Within r2SCAN+rVV10 shifted to the HSE06 gap, Sr2SeS [P4/mmm] is found to have a direct optical absorption onset E_onset at 1 μm⁻¹ of 3.75 eV, a computed absorption onset relative to the band gap of 0.53 eV, a direct optical absorption onset E_onset at 10 μm⁻¹ of 3.90 eV, a direct optical absorption coefficient α at λ = 589 nm of 0.00 per μm and a theoretical maximum power conversion efficiency of a 0.5 μm thick solar cell from direct absorption of 0.6 %.
RuRh2Ag [P3m1] was studied in MACE-MPA-0 (machine-learned potential), where its Hill-averaged shear modulus GH equals 81.05 GPa, its Young's modulus E in the Hill approximation equals 213.3 GPa, its elastic stiffness constant C11 equals 366.5 GPa, its elastic stiffness constant C12 equals 162.9 GPa, its elastic stiffness constant C13 equals 105.9 GPa and its elastic stiffness constant C33 equals 285.6 GPa.
TaNbVW [Pmmm] was studied in DFT-r2SCAN, where its shortest Nb–V bond length equals 2.78 Å and its shortest Ta–W bond length equals 2.78 Å.
The (001) surface of Ag2Te4O11 [P-1] (ending in Ag over half a plane of Te and O, from the bulk band edges) was studied in DFT-HSE06, where its surface IP equals 5.6 eV.
Within r2SCAN+rVV10, Cu2SbTe2 [P6_3/mmc] is found to have a real part of the dielectric function at 633 nm of -10 and an optical dielectric constant (imaginary part, 633 nm) of 24.
Na2LiScBr6 [R3] was studied in r2SCAN+rVV10 shifted to the HSE06 gap, where its static index of refraction (electronic only) equals 1.83, its ε∞ equals 3.34, its index of refraction n for 589 nm light equals 1.88, its optical birefringence (λ → ∞) equals 0.004, its Δn(589 nm) equals 0.006 and its Abbe number (νd) equals 24.
MgHgS2 [I-42d] was studied in DFT (LDA) (remark: doubtful: it includes the strain energy of another functional's geometry), where its formation energy from the elements equals -0.9 eV per atom.
orthorhombic perovskite calcium zirconium sulfide was studied in r2SCAN+SOC, where its thermopower S (undoped, T = 900 K) equals -234 μV K⁻¹.
gallium tantalate [I4_1md] was studied in r2SCAN shifted to the HSE06 gap, where its direct optical absorption onset E_onset at 1 μm⁻¹ equals 4.92 eV, its computed absorption onset relative to the band gap equals 0.88 eV, its direct optical absorption onset E_onset at 10 μm⁻¹ equals 5.70 eV, its direct optical absorption coefficient α at λ = 589 nm equals 0.00 per μm and its theoretical maximum power conversion efficiency of a 0.5 μm thick solar cell from direct absorption equals 0.0 %.
Pnma PdSi(011) on I-4 Cu2ZnSnS4(100) was studied in r2SCAN+rVV10 with HSE06 band edges (remark: this method failed a lab check: a barrier's change between two metals on one substrate), where its barrier height ΦBn equals 0.541 eV and its barrier height ΦBp equals 0.789 eV.
Rb2ReBr4F2 [C2/m] was studied in r2SCAN+rVV10, where its valence-band separation Ev1 − Ev2 within the VBM spin channel equals 0.03 eV.
Within r2SCAN+rVV10, Sn2OBr2 [C2/m] is found to have an effective mass of holes in the b direction of 0.19 m0, an effective hole mass along a direction tilted 16° from the c axis of 1.8 m0 and an effective hole mass along a direction tilted 16° from the normal to the b–c plane of 10 m0.
hcp Ni [P63/mmc] (+3% uniaxial strain along [0001]) was studied in r2SCAN-L, where its N(E) within ~0.2 eV of EF equals 1.643 states/eV per atom, its average electron speed at the Fermi level equals 2.550 10⁵ m/s, its near-EF spin polarization equals -80.23 %, its maximum local spin moment equals 0.672 Bohr magnetons, its strain energy per atom equals 9.026 meV per atom and its uniaxial normal stress (compression negative) equals 8.341 GPa. In the lab, unstrained Ni (Fm-3m) shows an ordered moment of 0.6 μB (for Ni, reduced to saturation at 0 K).
Sc6CoCu [I4/mmm] was studied in DFT-r2SCAN, where its largest sphere-integrated spin magnetic moment equals 1.39 Bohr magnetons.
Within r2SCAN+rVV10, Ba3ThSe7 [Imm2] is found to have a formation energy from the elements of -1.9 eV per atom.
The complex formed by carbon at the nitrogen position and oxygen at the nitrogen position in cubic boron nitride was studied in PBE0 (remark: at or just beyond a band edge in HSE06), where its (0/2−) transition level above the valence band equals 6.34 eV and its (0/2−) transition level below the conduction band equals 0.22 eV.